Calculated properties

crystal  space group  case  measured  method  remark  result
VFeCsSe<sub>3</sub>  P2<sub>1</sub>/m  -  -  r²SCAN  -  computed band-gap energy 0.0 eV
Co<sub>2</sub>MnCr  I4/mmm  -  -  r²SCAN  -  largest magnetic moment from the spin density integrated over an atomic sphere 3.32 μB
Si2ON2  Cmc21  element: O, hole: half  -  r²SCAN, with half a hole  -  first-inflection energy of the O 1s absorption edge with half a core electron removed 535.9 eV; energy of the first O K-edge XANES peak in the half-core-hole approximation 536.5 eV; absorption cross section at the first peak of the O K edge (half core hole) 1.297 Mb; position of the most intense O K-edge XANES peak in the half-core-hole approximation 536.5 eV
C7H6Cl4N2O2  Cc  -  -  DFT-LDA  -  reciprocal of the direction-averaged inverse hole effective mass 4.423 m_e
FeMnBiSrO<sub>6</sub>  R3  -  -  r²SCAN  -  modulus of rigidity (G) 77 GPa; modulus of elasticity in tension 199 GPa
ordered Mg<sub>0.5</sub>Cd<sub>0.5</sub>O(001) surface  I4<sub>1</sub>/amd  -  -  r²SCAN  -  specific surface energy 0.9 J/m²
La3Mg  P4/mmm  -  -  linear response in PBEsol  -  electron-phonon coupling constant 1.28
MnBa<sub>2</sub>Se<sub>3</sub>  Cmcm  -  MnBa2Se3 (Pnma): volume 30.18 Å³/atom (diffraction)  r²SCAN+rVV10  -  volume per atom 32 Å³/atom
AuSbTe  C2/c  -  -  HSE  -  computed band-gap energy 0.4 eV
LiGeP  R3m  -  -  GGA-PBEsol  without LO-TO splitting  highest phonon wavenumber at q = 0 (without LO–TO splitting) 367 1/cm
UIrSi3  I4mm  (001) surface, ending in Ir over 2 Si  -  r²SCAN  -  work function Φ 4.5 eV
InB<sub>4</sub>N<sub>2</sub>P<sub>3</sub>  R3m  -  -  rev-vdW-DF2  -  DOS near E<sub>F</sub> (about ±0.2 eV) 0.125 states/eV per atom
ordered BaLaCuS<sub>2</sub>Te<sub>0.5</sub>Se<sub>0.5</sub>  Amm2  -  -  vdW-DF2  -  formation energy -1.8 eV atom⁻¹
Pd<sub>2</sub>Co  I4/mmm  -  -  r²SCAN  -  lightness (L*) 85; a* 0.00; b* value 3; chroma C* 3
alpha-ZnP<sub>2</sub>  -  -1.5% uniaxial strain parallel to [001]  -  GGA-PBEsol  without LO-TO splitting  highest phonon wavenumber at q = 0 (without LO–TO splitting) 478 1/cm
Pt<sub>2</sub>LaMgP<sub>2</sub>  P-3m1  keeping the MgLaNi<sub>2</sub>P<sub>2</sub> lattice  -  PET-OMat-S (machine-learned potential)  -  frequency of the lowest Γ-point optical mode (negative values denote imaginary frequencies) 89.55 1/cm